DFT results

When NbSiO4 (space group I41/amd, no. 141) is calculated with r²SCAN+rVV10, the net magnetic moment is 0.00 μB per atom.

When Tl12NiLa4 (space group Im-3m, no. 229) is calculated with r²SCAN, the formation energy is -0.36 eV per atom.

We ran PBE+D3(BJ) on ordered In0.5Al0.5S0.5Se0.5 (space group Pm, no. 6) (remark: doubtful) and found that its mean electron effective mass is 0.19 electron masses.

When Ni13Co8Sc2B6 (space group Fm-3m, no. 225) is calculated with GGA-PBEsol, the largest atomic moment is 0.66 μB, the magnetisation is 0.32 T, the size of the spin polarisation at Fermi level is 50 % and the lead of parallel spins over the best other order is 9 meV per magnetic atom.

When NaAlF4 (sodium tetrafluoroaluminate) (space group Cmcm, no. 63) is calculated with r²SCAN+rVV10, the calculated least direct gap is 7.67 eV.

When Mg2PI (space group R-3m, no. 166) is calculated with GGA-PBEsol, the lowest optical phonon at the zone centre (negative if imaginary) is 23.57 cm⁻¹, the mean electronic relative permittivity is 7.561, the mean lattice thermal conductivity at 300 K is 1.688 W/(m K), the lattice thermal conductivity across the c axis at 300 K is 2.022 W/(m K), the lattice thermal conductivity along the c axis at 300 K is 1.018 W/(m K) and the mean lattice thermal conductivity at 300 K with a single isotope of each element is 1.708 W/(m K).

When unstrained ReO3 (Pm-3m) is measured, the volume is 13.02 Å³/atom (diffraction). We ran GGA-PBE on cubic rhenium trioxide (biaxially strained by +2.4% in the (001) plane) and found that its volume is 14.1 Å³ per atom.

We ran HSE on BiK5O5 (space group C2/m, no. 12) and found that its calculated least direct gap is 2.39 eV.

We ran r²SCAN on RbAu3P6 (space group P2/m) and found that its formation energy is -0.30 eV per atom.

When EuAl2Ge2 (space group P-3m1) is calculated with r²SCAN, the formation energy is -0.51 eV per atom.

When perovskite PbRuO3 (space group Pnma) is calculated with PBEsol+DMFT at 600 K, paramagnetic, the mass enhancement by DMFT is 2.1, the electronic heat capacity coefficient γ by DMFT, per formula unit is 26.6 mJ/(mol K²), the largest instantaneous local moment along one axis by DMFT is 1.76 μB, the paramagnet's largest lasting local moment along one axis by DMFT is 1.0 μB and the paramagnet's gap by DMFT is 0.0 eV.

When MoTe2, doped with 10^19.3 cm⁻³ Sb, grown at 800 °C with anion share 1 is calculated with VASP (PBEsol), the log10 of the holes per cm³ is 18.46, the acceptor level is 0.147 eV, the log10 of the solubility per cm³ is 17.11 and the supersaturation is 0.491 eV.

When ThY2SrO6 (space group P3m1, no. 156) is calculated with r²SCAN, the net magnetic moment is 0.00 μB per atom.

We ran HSE on BSBr (space group Cc, no. 9) and found that its calculated band gap is 3.43 eV.

As measured, B6As (R-3m) has a thermal conductivity of 1.2 W/(cm K) (rhombohedral) and a thermal conductivity of 1.2 W/(cm K) (boron carbide type, rhombohedral, 300 K, crystal orientation not reported). When icosahedral boron arsenide (B6As) is calculated with GGA-PBEsol, the lowest optical phonon at the zone centre (negative if imaginary) is 222.9 cm⁻¹, the mean lattice thermal conductivity at 300 K is 132.8 W/(m K), the lattice thermal conductivity across the c axis at 300 K is 143.2 W/(m K), the lattice thermal conductivity along the c axis at 300 K is 112.0 W/(m K) and the mean lattice thermal conductivity at 300 K with a single isotope of each element is 143.0 W/(m K).

When Co2O5S (space group I41/amd, no. 141) is calculated with a test of r²SCAN+rVV10's magnetic order (no splitting calculated), the mean altermagnetic splitting in HSE06 is 0.000 eV.

When Ni2CaGe2 (space group I4/mmm, no. 139) is calculated with GGA-PBEsol, the lowest optical phonon at the zone centre (negative if imaginary) is 84.83 cm⁻¹.

We ran r²SCAN+U on Ni2Mg3F12 (space group R3, no. 146) (remark: the magnetic order is undecided) and found that its net magnetic moment is 0.12 μB per atom.

When MoCaO3 (perovskite type, Pnma) is measured, the density is 5.171 g/cm³ (X-ray cell volume). We ran r²SCAN+U on MoCaO3 (space group P21/c, no. 14) and found that its density is 5.09 g/cm³ and its energy above competing phases is -19 meV/atom.

When titanium-doped WSe2 with a dopant concentration of 10^19.6 cm⁻³, grown at 600 °C and anion share 0 is calculated with our DFT code (r²SCAN), the acceptor level is 0.213 eV, the log10 of the solubility per cm³ is 17.83 and the supersaturation is 0.607 eV.

When CsGeBr2Cl (space group Cmc21) is calculated with HSE, the calculated band gap is 3.27 eV.

We ran AM05 on cubic boron arsenide (biaxially strained by +2.4% in the (110) plane) and found that its energy relative to the unstrained cell is 16.60 meV/atom and its mean in-plane stress, positive in tension is 7.869 GPa.

We ran r²SCAN+rVV10 on Na2CuAlSb2 (space group Ibam) and found that its net magnetic moment is 0.00 μB per atom.

When LaMg2 (space group Fd-3m, no. 227) is calculated with GGA-PBEsol, the electron-phonon coupling constant λ is 0.704 and the electrons' mean free path at 300 K is 2.737 nm.

When ordered MnCu2Ga0.5Al0.5 (space group R-3m, no. 166) is calculated with r²SCAN, the density is 7.40 g/cm³, the energy above competing phases is 22 meV/atom, the cohesive energy is 3.74 eV/atom and the states at Fermi level is 0.31 per eV per atom.

We ran GGA-PBE on neutral V_Ta (site 1 of 3) in Ta3Ti3C4Si2 (space group P3m1, no. 156) (48-atom cell, μi = μi(pure element)) and found that its formation energy is 2.56 eV.

We ran GGA-PBEsol on rock-salt hafnium carbide (under 8 GPa) and found that its volume is 11.9 Å³ per atom.

When PtRb2Cl2F4 (space group I4/mmm, no. 139) is calculated with r²SCAN+rVV10, the net magnetic moment is 0.00 μB per atom.

When ordered Sc0.5In0.5N (space group R-3m, no. 166) (biaxially strained by +2.4% in the (10-10) plane, cell otherwise fixed) is calculated with PW91, the calculated smallest direct gap is 2.089 eV.

In experiments on TlBiS2 (R-3m), the volume is 26.59 Å³/atom (295 K, diffraction). When TlBiS2 (thallium bismuth sulfide) (space group R-3m, no. 166) is calculated with r²SCAN, the volume is 27.2 Å³ per atom.

We ran optB86b-vdW on a 2D slab of MoWTaS6 and found that its density of states within about 0.2 eV of the Fermi level is 0.343 states/eV per atom.

We ran r²SCAN on CuMg (space group Pm-3m, no. 221) and found that its formation energy is -0.06 eV per atom.